Computed values

Within DFT (PBEsol), OsSe<sub>2</sub> (No. 205) is found to have a softest optical mode frequency at q = 0 (negative if unstable) of 120.8 1/cm, an average linear CTE at room temperature of 6.212 ×10⁻⁶ K⁻¹, an overall Grueneisen parameter (T = 300 K) of 1.550, a molar heat capacity at constant pressure and 300 K of 69.72 J/(mol K) and an absolute entropy at 298.15 K of 84.51 J/(mol K).

Within DFT (PBEsol), Ge<sub>3</sub>C (No. 115) is found to have a softest optical mode frequency at q = 0 (negative if unstable) of 96.86 1/cm, an average linear CTE at room temperature of 5.782 ×10⁻⁶ K⁻¹, an overall Grueneisen parameter (T = 300 K) of 0.846, a molar heat capacity at constant pressure and 300 K of 84.80 J/(mol K) and an absolute entropy at 298.15 K of 100.04 J/(mol K).

gamma-MgAgSb (at 6 GPa) was studied in DFT (PBEsol), where its softest optical mode frequency at q = 0 (negative if unstable) equals 161.2 1/cm, its average linear CTE at room temperature equals 11.02 ×10⁻⁶ K⁻¹, its overall Grueneisen parameter (T = 300 K) equals 1.667, its molar heat capacity at constant pressure and 300 K equals 72.54 J/(mol K) and its absolute entropy at 298.15 K equals 109.50 J/(mol K). When MgAgSb (F-43m) at ambient pressure is measured, the linear thermal expansion coefficient is 21 10⁻⁶/K (300 to 693 K, high-temperature powder X-ray diffraction).

Li<sub>2</sub>MgPb (No. 225) was studied in DFT (PBEsol), where its softest optical mode frequency at q = 0 (negative if unstable) equals 131.7 1/cm, its average linear CTE at room temperature equals 32.82 ×10⁻⁶ K⁻¹, its overall Grueneisen parameter (T = 300 K) equals 1.611, its molar heat capacity at constant pressure and 300 K equals 95.24 J/(mol K) and its absolute entropy at 298.15 K equals 131.44 J/(mol K).

rutile GeO<sub>2</sub> (No. 136) (at 4 GPa) was studied in DFT (PBEsol), where its softest optical mode frequency at q = 0 (negative if unstable) equals 144.5 1/cm, its average linear CTE at room temperature equals 4.668 ×10⁻⁶ K⁻¹, its α<sub>⊥c</sub>(300 K) equals 5.600 ×10⁻⁶ K⁻¹, its CTE ∥ c at room temperature equals 2.806 ×10⁻⁶ K⁻¹, its overall Grueneisen parameter (T = 300 K) equals 1.123 and its molar heat capacity at constant pressure and 300 K equals 51.57 J/(mol K). When GeO2 (rutile, P42/mnm) at ambient pressure is measured, the linear thermal expansion coefficient is 6.1 10⁻⁶/K (in the basal plane, 298 K) and the Grüneisen parameter is 1.166 (293 K, thermal, from Hill average bulk modulus, ultrasonic pulse). When GeO2 (tetragonal, P42/mnm) at ambient pressure is measured, the linear thermal expansion coefficient is 4.51 10⁻⁶/K (300 K, directional average), the linear thermal expansion coefficient is 1.61 10⁻⁶/K (along c, 300 K) and the heat capacity is 11.976 cal/(mol K) (298 K).

Ni<sub>2</sub>B (No. 140) was studied in PET-OMAD-S (machine-learned potential), where its softest optical mode frequency at q = 0 (negative if unstable) equals 150.6 1/cm, its average linear CTE at room temperature equals 10.11 ×10⁻⁶ K⁻¹, its overall Grueneisen parameter (T = 300 K) equals 1.989, its molar heat capacity at constant pressure and 300 K equals 63.00 J/(mol K) and its absolute entropy at 298.15 K equals 62.28 J/(mol K). In the lab, it shows a heat capacity of 63.6 J/(mol K) (298 K) and a standard entropy of 66.3 J/(mol K) (tetragonal, 298 K).

Within PET-OMAD-S (machine-learned potential), ZrW<sub>2</sub> (No. 227) is found to have a softest optical mode frequency at q = 0 (negative if unstable) of 140.2 1/cm, an average linear CTE at room temperature of 4.144 ×10⁻⁶ K⁻¹, an overall Grueneisen parameter (T = 300 K) of 1.194, a molar heat capacity at constant pressure and 300 K of 71.67 J/(mol K) and an absolute entropy at 298.15 K of 102.48 J/(mol K).

AlB2-type YB2 (P6/mmm) was studied in PET-OMAD-S (machine-learned potential), where its softest optical mode frequency at q = 0 (negative if unstable) equals 349.3 1/cm, its average linear CTE at room temperature equals 7.388 ×10⁻⁶ K⁻¹, its α<sub>⊥c</sub>(300 K) equals 7.933 ×10⁻⁶ K⁻¹, its CTE ∥ c at room temperature equals 6.296 ×10⁻⁶ K⁻¹, its overall Grueneisen parameter (T = 300 K) equals 1.347 and its molar heat capacity at constant pressure and 300 K equals 54.57 J/(mol K). As measured, it has a linear thermal expansion coefficient of 8.5 10⁻⁶/K (along c, 300 to 900 K), a linear thermal expansion coefficient of 9.4 10⁻⁶/K (in the basal plane, 300 to 900 K) and a linear thermal expansion coefficient of 8.5 10⁻⁶/K (AlB2 type, along c, 293 to 873 K).

Within DFT (PBEsol), TiSi<sub>3</sub>C<sub>4</sub> (No. 156) is found to have a softest optical mode frequency at q = 0 (negative if unstable) of 106.5 1/cm, an average linear CTE at room temperature of 2.208 ×10⁻⁶ K⁻¹, an α<sub>⊥c</sub>(300 K) of 1.835 ×10⁻⁶ K⁻¹, a CTE ∥ c at room temperature of 2.952 ×10⁻⁶ K⁻¹, an overall Grueneisen parameter (T = 300 K) of 0.599 and a molar heat capacity at constant pressure and 300 K of 119.28 J/(mol K).

C40 VSi<sub>2</sub> (No. 181) was studied in DFT (PBEsol), where its softest optical mode frequency at q = 0 (negative if unstable) equals 156.4 1/cm, its average linear CTE at room temperature equals 7.656 ×10⁻⁶ K⁻¹, its overall Grueneisen parameter (T = 300 K) equals 1.530, its molar heat capacity at constant pressure and 300 K equals 63.90 J/(mol K) and its absolute entropy at 298.15 K equals 55.83 J/(mol K). In the lab, it shows a linear thermal expansion coefficient of 11.2 10⁻⁶/K (C40), a heat capacity of 63.45 J/(mol K) (298.15 K) and a standard entropy of 59 J/(mol K) (hexagonal, 298 K).

Within DFT (PBEsol), CdZnO<sub>2</sub> (No. 115) is found to have a softest optical mode frequency at q = 0 (negative if unstable) of 93.64 1/cm, an overall Grueneisen parameter (T = 300 K) of 0.336, a molar heat capacity at constant pressure and 300 K of 83.20 J/(mol K) and an absolute entropy at 298.15 K of 105.04 J/(mol K).

Within DFT (PBEsol), alpha-GeTe (R3m) (at 1.5 GPa) is found to have a softest optical mode frequency at q = 0 (negative if unstable) of 69.57 1/cm, an average linear CTE at room temperature of 12.10 ×10⁻⁶ K⁻¹, an α<sub>⊥c</sub>(300 K) of 15.51 ×10⁻⁶ K⁻¹, a CTE ∥ c at room temperature of 5.278 ×10⁻⁶ K⁻¹, an overall Grueneisen parameter (T = 300 K) of 1.176 and a molar heat capacity at constant pressure and 300 K of 49.32 J/(mol K). In the lab, GeTe (R3m) at ambient pressure shows a linear thermal expansion coefficient of 23 10⁻⁶/K (298 K) and a heat capacity of 52 J/(mol K).

B20 PtAl (No. 198) (at 2.5 GPa) was studied in PET-OMAD-S (machine-learned potential), where its softest optical mode frequency at q = 0 (negative if unstable) equals 93.65 1/cm, its average linear CTE at room temperature equals 9.843 ×10⁻⁶ K⁻¹, its overall Grueneisen parameter (T = 300 K) equals 2.180, its molar heat capacity at constant pressure and 300 K equals 46.26 J/(mol K) and its absolute entropy at 298.15 K equals 61.62 J/(mol K).

Within PET-OMAD-S (machine-learned potential), Al<sub>2</sub>PAs (No. 160) is found to have a softest optical mode frequency at q = 0 (negative if unstable) of 80.83 1/cm, an average linear CTE at room temperature of 4.108 ×10⁻⁶ K⁻¹, an overall Grueneisen parameter (T = 300 K) of 0.564, a molar heat capacity at constant pressure and 300 K of 86.08 J/(mol K) and an absolute entropy at 298.15 K of 98.36 J/(mol K).

InGaN<sub>2</sub> (No. 160) was studied in DFT (PBEsol), where its softest optical mode frequency at q = 0 (negative if unstable) equals 102.5 1/cm, its average linear CTE at room temperature equals 4.346 ×10⁻⁶ K⁻¹, its α<sub>⊥c</sub>(300 K) equals 4.952 ×10⁻⁶ K⁻¹, its CTE ∥ c at room temperature equals 3.132 ×10⁻⁶ K⁻¹, its overall Grueneisen parameter (T = 300 K) equals 0.863 and its molar heat capacity at constant pressure and 300 K equals 75.56 J/(mol K).

Within PET-OMAD-S (machine-learned potential), cubic SrCl<sub>2</sub> is found to have a softest optical mode frequency at q = 0 (negative if unstable) of 138.8 1/cm, an average linear CTE at room temperature of 23.85 ×10⁻⁶ K⁻¹, an overall Grueneisen parameter (T = 300 K) of 1.820, a molar heat capacity at constant pressure and 300 K of 74.94 J/(mol K) and an absolute entropy at 298.15 K of 115.68 J/(mol K). Experiment gives SrCl2 (Fm-3m) a linear thermal expansion coefficient of 21 10⁻⁶/K (298 K), a heat capacity of 75.6 J/(mol K) (298.15 K, evaluated compilation) and a standard entropy of 114.85 J/(mol K) (α, 298 K).